Computed values

KCrF3 (P4/mmm) was studied in r2SCAN+U, where its AFM–PM transition temperature T_N equals 57 K, its T_ord (mean field) equals 91 K, its paramagnetic Curie–Weiss temperature equals -79 K, its bandwidth of spin-wave excitations equals 12 meV, its maximum magnon propagation speed equals 6.9 km s⁻¹ and its spin-wave velocity along the slowest direction equals 2.9 km s⁻¹. Experiment gives KCrF3 (C2/m) a Néel temperature of 79.5 K (where incommensurate order sets in, from the heat capacity, on a polycrystal). Experiment gives KCrF3 (I4/mcm) a Curie-Weiss temperature of 2.7 K (magnetic susceptibility).
Co2MnS4 (Fd-3m) was studied in DFT-r2SCAN, where its AFM–PM transition temperature T_N equals 250 K, its T_ord (mean field) equals 285 K, its paramagnetic Curie–Weiss temperature equals -150 K and its bandwidth of spin-wave excitations equals 33 meV.
GaCrMoO6 (P42nm) was studied in r2SCAN+U, where its AFM–PM transition temperature T_N equals 17 K, its T_ord (mean field) equals 21 K, its paramagnetic Curie–Weiss temperature equals -13 K, its bandwidth of spin-wave excitations equals 4.1 meV and its maximum magnon propagation speed equals 1.5 km s⁻¹.
Na3Ca2RhO6 (C2/m) was studied in DFT-r2SCAN, where its AFM–PM transition temperature T_N equals 34 K, its T_ord (mean field) equals 50 K, its paramagnetic Curie–Weiss temperature equals 9.4 K, its bandwidth of spin-wave excitations equals 23 meV, its maximum magnon propagation speed equals 4.9 km s⁻¹ and its spin-wave velocity along the slowest direction equals 1.8 km s⁻¹.
ScMnNiP2 (I-4m2) was studied in DFT-r2SCAN (remark: With all its spins parallel, the crystal lies 7.8 meV per spin above this order in r2SCAN, which is far less than in the model. So its spins don't follow the model, and none of these values can be relied on), where its AFM–PM transition temperature T_N equals 529 K, its T_ord (mean field) equals 663 K, its paramagnetic Curie–Weiss temperature equals 415 K, its bandwidth of spin-wave excitations equals 149 meV and its maximum magnon propagation speed equals 24 km s⁻¹.
Li2CuCl4 (C2/m) was studied in r2SCAN+U, where its AFM–PM transition temperature T_N equals 7.5 K, its T_ord (mean field) equals 18 K, its paramagnetic Curie–Weiss temperature equals -18 K, its bandwidth of spin-wave excitations equals 9.2 meV and its maximum magnon propagation speed equals 7.0 km s⁻¹.
Within r2SCAN+U, AlTi2VO6 (P1) is found to have an AFM–PM transition temperature T_N of 60 K, a T_ord (mean field) of 358 K, a paramagnetic Curie–Weiss temperature of -233 K, a bandwidth of spin-wave excitations of 183 meV, a maximum magnon propagation speed of 13 km s⁻¹ and a spin-wave velocity along the slowest direction of 2.5 km s⁻¹.
MnH2C6O4S (C2/c) was studied in r2SCAN+rVV10, where its AFM–PM transition temperature T_N equals 24 K, its T_ord (mean field) equals 52 K, its paramagnetic Curie–Weiss temperature equals -8.0 K, its bandwidth of spin-wave excitations equals 7.7 meV and its maximum magnon propagation speed equals 2.0 km s⁻¹.
Within r2SCAN+U, antifluorite Li6CoO4 is found to have an AFM–PM transition temperature T_N of 2.8 K, a T_ord (mean field) of 4.0 K, a paramagnetic Curie–Weiss temperature of -3.7 K, a bandwidth of spin-wave excitations of 0.69 meV and a maximum magnon propagation speed of 0.34 km s⁻¹.
IrH2Br6 (C2/c) was studied in r2SCAN+rVV10, where its AFM–PM transition temperature T_N equals 5.6 K, its T_ord (mean field) equals 9.1 K, its paramagnetic Curie–Weiss temperature equals -6.4 K, its bandwidth of spin-wave excitations equals 5.4 meV, its maximum magnon propagation speed equals 3.5 km s⁻¹ and its spin-wave velocity along the slowest direction equals 1.4 km s⁻¹.
La2FeN3 (Immm) was studied in DFT-r2SCAN, where its AFM–PM transition temperature T_N equals 162 K, its T_ord (mean field) equals 545 K, its paramagnetic Curie–Weiss temperature equals -436 K, its bandwidth of spin-wave excitations equals 105 meV and its maximum magnon propagation speed equals 57 km s⁻¹.
MnPO4 (P-1) was studied in r2SCAN+U, where its AFM–PM transition temperature T_N equals 30 K, its T_ord (mean field) equals 50 K, its paramagnetic Curie–Weiss temperature equals -7.6 K, its bandwidth of spin-wave excitations equals 8.1 meV, its maximum magnon propagation speed equals 3.1 km s⁻¹ and its spin-wave velocity along the slowest direction equals 0.59 km s⁻¹. As measured, MnPO4 (phase not stated) has a Curie-Weiss temperature of -53 K.
Within DFT-r2SCAN, V2CS (R-3m) (remark: The state that began with all its spins parallel has lost its moments, and lies 20 meV per spin above this order in r2SCAN, which is far less than parallel spins do in the model. So its spins don't follow the model, and none of these values can be relied on) is found to have an AFM–PM transition temperature T_N of 341 K, a T_ord (mean field) of 411 K and a bandwidth of spin-wave excitations of 365 meV.
Ba2LaFe3O8 (P4/mmm) was studied in DFT-r2SCAN, where its AFM–PM transition temperature T_N equals 651 K, its T_ord (mean field) equals 995 K, its paramagnetic Curie–Weiss temperature equals -1010 K, its bandwidth of spin-wave excitations equals 120 meV, its maximum magnon propagation speed equals 39 km s⁻¹ and its spin-wave velocity along the slowest direction equals 23 km s⁻¹.
Li4RuSbO6 (C2) was studied in DFT-r2SCAN, where its AFM–PM transition temperature T_N equals 24 K, its T_ord (mean field) equals 36 K, its paramagnetic Curie–Weiss temperature equals 28 K, its bandwidth of spin-wave excitations equals 35 meV, its maximum magnon propagation speed equals 4.1 km s⁻¹ and its spin-wave velocity along the slowest direction equals 1.3 km s⁻¹.
Within r2SCAN+U+rVV10, Tl4MnCl6 (P4/mnc) is found to have an AFM–PM transition temperature T_N of 0.72 K, a T_ord (mean field) of 1.1 K, a paramagnetic Curie–Weiss temperature of -2.6 K, a bandwidth of spin-wave excitations of 0.16 meV, a maximum magnon propagation speed of 0.095 km s⁻¹ and a spin-wave velocity along the slowest direction of 0.06 km s⁻¹.
RbIrWO6 (Imma) was studied in DFT-r2SCAN, where its AFM–PM transition temperature T_N equals 99 K, its T_ord (mean field) equals 213 K, its bandwidth of spin-wave excitations equals 104 meV and its maximum magnon propagation speed equals 38 km s⁻¹.
troilite FeS was studied in DFT-r2SCAN, where its AFM–PM transition temperature T_N equals 976 K, its T_ord (mean field) equals 1590 K, its paramagnetic Curie–Weiss temperature equals -49 K, its bandwidth of spin-wave excitations equals 296 meV, its maximum magnon propagation speed equals 47 km s⁻¹ and its spin-wave velocity along the slowest direction equals 39 km s⁻¹. Experimentally, it has a Néel temperature of 578 K (troilite) and a Curie-Weiss temperature of -917 K.
BaCo2(PO4)2 (P21/c) was studied in r2SCAN+U, where its AFM–PM transition temperature T_N equals 9.2 K, its T_ord (mean field) equals 22 K and its paramagnetic Curie–Weiss temperature equals -25 K. In the lab, BaCo2(PO4)2 (trigonal BaMg2(AsO4)2 type, R-3) shows a Néel temperature of 3.8 K (polycrystal, helical structure, coexisting with collinear antiferromagnetic one).
Zr2FeAu (P4/mmm) was studied in DFT-r2SCAN, where its AFM–PM transition temperature T_N equals 697 K, its T_ord (mean field) equals 1010 K, its paramagnetic Curie–Weiss temperature equals 887 K and its bandwidth of spin-wave excitations equals 354 meV.
Within r2SCAN+U, La2FeGeO6 (P-1) is found to have an AFM–PM transition temperature T_N of 27 K, a T_ord (mean field) of 37 K, a paramagnetic Curie–Weiss temperature of -50 K, a bandwidth of spin-wave excitations of 5.8 meV, a maximum magnon propagation speed of 3.4 km s⁻¹ and a spin-wave velocity along the slowest direction of 1.9 km s⁻¹.
Within r2SCAN+U, CaYV2O6 (P21) is found to have an AFM–PM transition temperature T_N of 128 K, a T_ord (mean field) of 225 K, a paramagnetic Curie–Weiss temperature of 64 K, a bandwidth of spin-wave excitations of 156 meV, a maximum magnon propagation speed of 14 km s⁻¹ and a spin-wave velocity along the slowest direction of 9.1 km s⁻¹.
Within DFT-r2SCAN, CuCrSe2 (R3m) is found to have an AFM–PM transition temperature T_N of 70 K, a T_ord (mean field) of 215 K, a paramagnetic Curie–Weiss temperature of 215 K and a bandwidth of spin-wave excitations of 59 meV. When it is measured, the Néel temperature is 55 K (for Cr, of the Cr moments).
Within DFT-r2SCAN, Sr2InRuO6 (P21/c) is found to have an AFM–PM transition temperature T_N of 13 K, a T_ord (mean field) of 34 K, a paramagnetic Curie–Weiss temperature of -87 K, a bandwidth of spin-wave excitations of 10 meV and a maximum magnon propagation speed of 6.5 km s⁻¹.
Fe3Cl8 (C2/m) was studied in r2SCAN+U+rVV10, where its AFM–PM transition temperature T_N equals 79 K, its T_ord (mean field) equals 172 K, its paramagnetic Curie–Weiss temperature equals -49 K, its bandwidth of spin-wave excitations equals 30 meV, its maximum magnon propagation speed equals 6.9 km s⁻¹ and its spin-wave velocity along the slowest direction equals 2.2 km s⁻¹.
Zn2MnWO6 (P21/c) was studied in r2SCAN+U, where its AFM–PM transition temperature T_N equals 8.6 K, its T_ord (mean field) equals 12 K, its paramagnetic Curie–Weiss temperature equals -16 K, its bandwidth of spin-wave excitations equals 1.4 meV, its maximum magnon propagation speed equals 0.93 km s⁻¹ and its spin-wave velocity along the slowest direction equals 0.38 km s⁻¹.
Within r2SCAN+rVV10, CsGdCdTe3 (Cmcm) is found to have an AFM–PM transition temperature T_N of 3.0 K, a T_ord (mean field) of 7.4 K, a paramagnetic Curie–Weiss temperature of -7.4 K, a bandwidth of spin-wave excitations of 0.54 meV and a maximum magnon propagation speed of 0.37 km s⁻¹.
Within r2SCAN+U, Cu2PdO4 (C2/m) is found to have an AFM–PM transition temperature T_N of 45 K, a T_ord (mean field) of 69 K, a paramagnetic Curie–Weiss temperature of -8.0 K, a bandwidth of spin-wave excitations of 49 meV, a maximum magnon propagation speed of 12 km s⁻¹ and a spin-wave velocity along the slowest direction of 4.7 km s⁻¹.
Within DFT-r2SCAN, SrNi2Sn2O7 (I4/mmm) is found to have an AFM–PM transition temperature T_N of 147 K, a T_ord (mean field) of 334 K, a paramagnetic Curie–Weiss temperature of -298 K and a maximum magnon propagation speed of 42 km s⁻¹.
Within r2SCAN+U, TiMo(PO4)3 (R3c) is found to have an AFM–PM transition temperature T_N of 0.61 K, a T_ord (mean field) of 0.80 K, a paramagnetic Curie–Weiss temperature of -0.58 K, a bandwidth of spin-wave excitations of 0.47 meV, a maximum magnon propagation speed of 0.25 km s⁻¹ and a spin-wave velocity along the slowest direction of 0.21 km s⁻¹.
Within r2SCAN+U+rVV10, MgCoBr4 (C2/m) is found to have an AFM–PM transition temperature T_N of 2.9 K, a T_ord (mean field) of 10 K and a paramagnetic Curie–Weiss temperature of -4.6 K.
Within r2SCAN+U, NiTe2O5 (Pnma) is found to have an AFM–PM transition temperature T_N of 18 K, a T_ord (mean field) of 25 K, a paramagnetic Curie–Weiss temperature of -9.0 K, a bandwidth of spin-wave excitations of 9.1 meV and a maximum magnon propagation speed of 2.4 km s⁻¹. In the lab, it shows a Néel temperature of 30 K.